DFT results

formula & symmetry & system & functional & result & measured \\
\hline
tetragonal Al2RuNb & I-4m2 & - & SevenNet-0 (machine-learned potential) & wavenumber of the lowest-lying optical phonon at the Brillouin zone centre (negative if imaginary) 86.08 cm⁻¹ & - \\
WTe2 & - & sheet & r2SCAN & wavenumber of the lowest-lying optical phonon at the Brillouin zone centre (negative if imaginary) 121.9 cm⁻¹ & - \\
trigonal ZnSiN2 & P3m1 & uniaxially strained by -0.8% along [1-100] & PET-OMAD-S (machine-learned potential) & wavenumber of the lowest-lying optical phonon at the Brillouin zone centre (negative if imaginary) 160.1 cm⁻¹ & - \\
tetragonal Al3BN2P2 & P-4m2 & - & PBEsol & wavenumber of the lowest-lying optical phonon at the Brillouin zone centre (negative if imaginary) 156.7 cm⁻¹ & - \\
α-Pt2Si & - & under biaxial strain of -3% in the (001) plane & PBEsol & wavenumber of the lowest-lying optical phonon at the Brillouin zone centre (negative if imaginary) 115.9 cm⁻¹; basal-plane resistivity due to electron-phonon scattering at 300 K 4.167 μΩ-cm; phonon resistivity ρ_ph parallel to c at T = 300 K 3.346 μΩ-cm; λ_ep 0.237; mean free path l_e of conduction electrons at 300 K 30.51 nm & Pt2Si (I4/mmm): resistivity 35.2 μΩ cm (film, 295 K, four-point probe) \\
tetragonal AlBP2 & P-4m2 & under biaxial strain of -2.25% in the (110) plane & PBEsol & wavenumber of the lowest-lying optical phonon at the Brillouin zone centre (negative if imaginary) 170.0 cm⁻¹ & - \\
cubic Al2AgCo & Fm-3m & - & r2SCAN & wavenumber of the lowest-lying optical phonon at the Brillouin zone centre (negative if imaginary) 133.3 cm⁻¹; λ_ep 0.514; mean free path l_e of conduction electrons at 300 K 8.328 nm & - \\
Cu5NiO8 & R-3m & - & MACE-MPA-0 (machine-learned potential) & wavenumber of the lowest-lying optical phonon at the Brillouin zone centre (negative if imaginary) 125.9 cm⁻¹ & - \\
tetragonal ZrHfCSi & P4/mmm & - & PBE & wavenumber of the lowest-lying optical phonon at the Brillouin zone centre (negative if imaginary) 47.45 cm⁻¹ & - \\
fluorite-type Ga2Au & - & - & r2SCAN & wavenumber of the lowest-lying optical phonon at the Brillouin zone centre (negative if imaginary) 137.6 cm⁻¹; λ_ep 0.570; mean free path l_e of conduction electrons at 300 K 11.03 nm & electron–phonon coupling constant 0.442 (fluorite, single crystal, by McMillan's formula, from measured Tc, assuming mu* = 0.1) \\
RhPtNiAl3 & P4mm & - & r2SCAN & wavenumber of the lowest-lying optical phonon at the Brillouin zone centre (negative if imaginary) 83.44 cm⁻¹; basal-plane resistivity due to electron-phonon scattering at 300 K 12.83 μΩ-cm; phonon resistivity ρ_ph parallel to c at T = 300 K 12.68 μΩ-cm; λ_ep 0.432; mean free path l_e of conduction electrons at 300 K 16.32 nm & - \\
rhombohedral BeCdSSe & R3m & - & PET-OMAD-S (machine-learned potential) & wavenumber of the lowest-lying optical phonon at the Brillouin zone centre (negative if imaginary) 63.91 cm⁻¹ & - \\
Ti3Mo3Al2 & R32 & - & EAM (force field) & wavenumber of the lowest-lying optical phonon at the Brillouin zone centre (negative if imaginary) 125.2 cm⁻¹ & - \\
tetragonal Zn3STe2 & I-4m2 & - & Stillinger-Weber (force field) & wavenumber of the lowest-lying optical phonon at the Brillouin zone centre (negative if imaginary) 74.90 cm⁻¹ & - \\
tetragonal HfSiC2 & P-4m2 & - & AM05 & wavenumber of the lowest-lying optical phonon at the Brillouin zone centre (negative if imaginary) 212.4 cm⁻¹ & - \\
hexagonal Be & P63/mmc & under 2.5 GPa & PBEsol & wavenumber of the lowest-lying optical phonon at the Brillouin zone centre (negative if imaginary) 476.6 cm⁻¹; phonon resistivity ρ_ph parallel to c at T = 300 K 4.010 μΩ-cm; λ_ep 0.161 & Be (P63/mmc) at ambient pressure: resistivity 4.19 μΩ cm (along c, 293 K, critical evaluation of published data), electron–phonon coupling constant 0.24 (crystalline state) \\